formula & space group & system & method & remark & result & expt. \\
\hline
MgTiGa2 & P4/mmm & +1.6% uniaxial strain along [001] & PET-OMAD-S (machine-learned potential) & - & lowest optical phonon frequency at Γ (imaginary shown as negative) 143.9 cm-1 & - \\
Ag$_2$NiCu intermetallic & P4/mmm, No. 123 & - & HSEsol & - & density of states N(E) averaged over approximately E$_F$ ± 0.2 eV 0.344 states/eV per atom; Fermi velocity averaged over the Fermi surface 8.084 10⁵ m/s & - \\
Tl2BiU3O12 & R-3m & - & DFT (r2SCAN) & - & electron effective mass for density of states calculations 2.9 m0; N$_c$ at room temperature 1.3e+20 cm^-3; splitting between the lowest CB and the next like-spin CB 0.98 eV; energy of the opposite-spin conduction band minimum above the CBM 0.99 eV; m$_h$ 13 m0; m$_{dh}$* 9.2 m0 & - \\
Ti2Mo2C3 & R-3m & - & DFT (PBEsol) & - & density of states N(E) averaged over approximately E$_F$ ± 0.2 eV 0.505 states/eV per atom & - \\
strontium sulfide SrS$_3$ & P$\bar{4}$2$_1$m, No. 113 & - & DFT (r2SCAN) & signs depend on the cell's orientation & nonlinear optical coefficient d$_{14}$ -2.48 pm/V & - \\
ZrSrTeO$_6$ & P312, No. 149 & pressurized to 9 GPa & hybrid DFT (HSE06) & - & volume per atom 13.6 A^3/atom & - \\
C$_{16}$H$_{14}$Cl$_2$CuN$_4$S$_2$ & P2$_1$/c, No. 14 & - & r2SCAN+rVV10 & - & m$_h$* (∥ b) 11 m0; valence-band hole effective mass at an angle of 15° to a 14 m0; hole effective mass at 15 degrees from the direction perpendicular to the ab plane 38 m0 & - \\
calcium bismuth phosphide Ca$_3$BiP & Pnma, No. 62 & - & r2SCAN+rVV10 & - & electric field gradient V$_{zz}$ at Bi -11.0 ×10²¹ V/m²; (V$_{xx}$ − V$_{yy}$)/V$_{zz}$ at the Bi site 0.04; magnitude of e²qQ/h at the Bi site 112 MHz; max. NQR freq. (Bi) 18.7 MHz; electric field gradient V$_{zz}$ at P -1.27 ×10²¹ V/m²; (V$_{xx}$ − V$_{yy}$)/V$_{zz}$ at the P site 0.88 & - \\
YScSb & P4/nmm & - & DFT (r2SCAN) & - & plasma frequency 2.94 eV; rms band velocity at the Fermi level 3.68 ×10⁵ m/s; ρ$_{0λ}$ product 21.7 ×10⁻¹⁶ Ω m²; ħω_p,min 1.74 eV; maximum plasma frequency 3.38 eV; ρλ along the most favorable axis 16.5 ×10⁻¹⁶ Ω m² & - \\
thulium manganese oxide TmMnO$_3$ & Pnma, No. 62 & - & r2SCAN+U & 4f moments left out & highest magnetic moment on any atom 3.34 Bohr magnetons; spontaneous magnetization 0.85 T; E(lowest non-FM order) − E(FM) 4 meV per magnetic atom & ordered moment 3.75 μB (orthorhombic perovskite, for Mn, 2 K, neutron powder diffraction) \\
melt-quenched amorphous HfO$_2$-Al$_2$O$_3$-La$_2$O$_3$-ZrO$_2$ (12.3 mol% Al$_2$O$_3$, 9.4 mol% ZrO$_2$ and 4.7 mol% La$_2$O$_3$, balance HfO$_2$) & - & - & DFT (r2SCAN) & a learned potential made the glass & total dielectric constant (electronic + ionic) 17.5 & - \\
In3Ga3N3PAs2 & P1 & - & DFT (PBEsol) & - & density of states N(E) averaged over approximately E$_F$ ± 0.4 eV 0.186 states/eV per atom & - \\
MoSi2-type AlAu$_2$ & - & -1% (001) biaxial strain & hybrid DFT (HSE06) & without LO-TO splitting & highest-frequency Γ mode without LO–TO splitting 203 cm-1 & - \\
SrB$_2$C$_2$ (101) & I4/mcm, No. 140 & 8.9 Å thick film & hybrid DFT (HSE06) & - & surface ionization energy 3.96 eV & - \\
barium chromium sulfide BaCrS$_2$ & P4/nmm, No. 129 & -3% (001) biaxial strain & MACE-MPA-0 (machine-learned potential) & - & volume per atom 23.6 A^3/atom & - \\
niobium molybdenum nitride NbMoN & P4/nmm, No. 129 & - & DFT (r2SCAN) & metallic, and in good metals electrons carry most of the heat & κ$_e$ (Wiedemann–Franz, 300 K) 52 W/(m K); K/G 1.77; P-wave velocity V$_P$ 7.68 km/s; sound velocity v$_T$ (shear mode) 4.36 km/s; mean acoustic wave velocity 4.85 km/s; Debye temperature θ$_D$ 624 K; minimum lattice thermal conductivity 1.7 W/(m K) & - \\